{"compound": "Ni2 Ru1 W1 (1 0 0) surface", "space_group": "I4/mmm, tetragonal", "system": "film thickness 7.3 Å", "method": "WC", "work function [eV]": 4.38}
{"compound": "Fe1 Si2 Y1 (1 0 0) surface", "space_group": "P21/m, monoclinic", "method": "r²SCAN", "work function [eV]": 3.02}
{"compound": "B6 Fe2 Gd5 (10-11) surface", "space_group": "R-3m, rhombohedral", "system": "terminated by Gd over 2 B and Gd", "method": "r²SCAN", "work function [eV]": 2.35}
{"compound": "half-Heusler YPdSb (1 0 0) surface", "system": "terminated by Pd over YSb", "method": "r²SCAN", "work function [eV]": 3.43}
{"compound": "La1 Pt2 Sc1 Si2 (0001) surface", "space_group": "P-3m1, trigonal", "system": "terminated by La over PtSi", "method": "r²SCAN", "work function [eV]": 3.16}
{"compound": "Ca5 Zn4 (0 0 1) surface", "space_group": "C2/m, monoclinic", "system": "terminated by Ca over CaZn", "method": "r²SCAN", "work function [eV]": 2.58}
{"compound": "As4 Eu3 Pd4 (0 0 1) surface", "space_group": "Pmmm, orthorhombic", "system": "terminated by Eu over As", "method": "r²SCAN", "work function [eV]": 2.21}
{"compound": "kagome iron monostannide (0001) surface", "space_group": "P6/mmm, hexagonal", "method": "r²SCAN", "work function [eV]": 4.68, "expt.": "FeSn (hexagonal kagome (alternating Fe3Sn and Sn2 layers), P6/mmm): work function = 4.1 eV (film, (0001) face, secondary electron cut-off photoemission)"}
{"compound": "Ba1 Ge3 Mg4 (1 0 0) surface", "space_group": "P4/mmm, tetragonal", "system": "terminated by BaMg2Ge over Mg2Ge2", "method": "r²SCAN", "work function [eV]": 3.00}
{"compound": "NdCuAg", "space_group": "C2/m", "system": "(20-1) surface", "method": "r²SCAN", "work function [eV]": 2.82}
{"compound": "B1 N3 Ti6 (2 0 -1) surface", "space_group": "P21/m, monoclinic", "method": "r²SCAN", "work function [eV]": 4.30}
{"compound": "XA-type Fe2CoSi (2 1 0) surface", "method": "r²SCAN", "work function [eV]": 4.34}
{"compound": "Ge2 Hf3 Ni1 (1 0 0) surface", "space_group": "Pnma, orthorhombic", "system": "film thickness 10.6 Å", "method": "GGA-PBEsol", "work function [eV]": 4.30}
{"compound": "Au1 Cu4 Sc5 (1 1 0) surface", "space_group": "P4/mmm, tetragonal", "system": "film thickness 9.2 Å", "method": "r²SCAN+D3(BJ)", "work function [eV]": 3.62}
{"compound": "Al1 Co2 Mn1 (1 1 1) surface", "space_group": "Fm-3m, cubic", "system": "terminated by half a layer of Co over Mn", "method": "r²SCAN", "work function [eV]": 4.10}
{"compound": "Mg1 Ta1 Ti1 (1 1 0) surface", "space_group": "P4/nmm, tetragonal", "system": "film thickness 4.6 Å", "method": "r²SCAN+SOC", "work function [eV]": 4.03}
{"compound": "Ag1 Al3 Ti2 (11-20) surface", "space_group": "P3m1, trigonal", "system": "film thickness 8.7 Å", "method": "GGA-PBEsol", "work function [eV]": 3.83}
{"compound": "Ge1 Ni5 (1 0 0) surface", "space_group": "C2/m, monoclinic", "system": "film thickness 3.7 Å", "method": "HISS", "remark": "doubtful: the run may have ended in a false, metastable or unconverged electronic or spin state", "work function [eV]": 3.85}
{"compound": "SrIn4", "space_group": "C2/m", "system": "(001) surface, ending in Sr over In", "method": "r²SCAN", "work function [eV]": 2.85}
{"compound": "Pd7CuP2", "space_group": "I4/mmm", "system": "(100) surface, 3.9 Å film", "method": "r²SCAN", "work function [eV]": 4.68}
{"compound": "Ta3Al", "system": "(010) film, about 10 Å thick (on the ordered crystal's own axes), with In for the outermost Al", "method": "r²SCAN", "work function [eV]": 4.68}
{"compound": "skutterudite iridium triphosphide (1 1 0) surface", "system": "terminated by 2 P over Ir2P2", "method": "r²SCAN", "work function [eV]": 5.20}
{"compound": "Bi1 Ni2 O6 Sn1 (01-12) surface", "space_group": "R3, rhombohedral", "system": "terminated by 2 O over BiSn", "method": "r²SCAN", "work function [eV]": 4.58}
{"compound": "ZrNi2Cu", "space_group": "I4/mmm", "system": "(100) surface, 3.8 Å film", "method": "r²SCAN+rVV10", "work function [eV]": 3.91}
{"compound": "La3Ni4P4O2", "space_group": "I4/mmm", "system": "(1114) surface, ending in La (out of LaNi2P) over 2 O (out of LaO2), LaNi2P, P, La (out of LaNi2P) and LaO2", "method": "r²SCAN", "work function [eV]": 3.15}
{"compound": "alpha-pentatantalum trisilicide (1 0 1) surface", "space_group": "I4/mcm, tetragonal", "system": "terminated by Ta over Si", "method": "r²SCAN", "work function [eV]": 4.15}
{"compound": "N4 Si1 Ti3 (1 0 0) surface", "space_group": "Pm-3m, cubic", "system": "terminated by TiSiN2 over Ti2N2", "method": "r²SCAN", "work function [eV]": 4.14}
{"compound": "In1 Sb1 Te4 (0 1 0) surface", "space_group": "C2/m, monoclinic", "system": "film thickness 8.6 Å", "method": "LDA", "work function [eV]": 4.91}
{"compound": "Au1 Ga1 (1 0 0) surface", "space_group": "Pnma, orthorhombic", "method": "GGA-PBEsol", "work function [eV]": 4.51}
{"compound": "Al1 Zn2 Zr2 (1 5 0) surface", "space_group": "Cmmm, orthorhombic", "method": "r²SCAN", "work function [eV]": 4.30}
{"compound": "Sc1 Zr2 (0 0 1) surface", "space_group": "Cmcm, orthorhombic", "system": "terminated by Sc1 Zr2 over Sc1 Zr2", "method": "r²SCAN", "work function [eV]": 4.07}
{"compound": "ErPdTl", "space_group": "P-62m", "system": "(11-21) surface, ending in 2 Pd over 2 Er", "method": "r²SCAN", "work function [eV]": 3.65}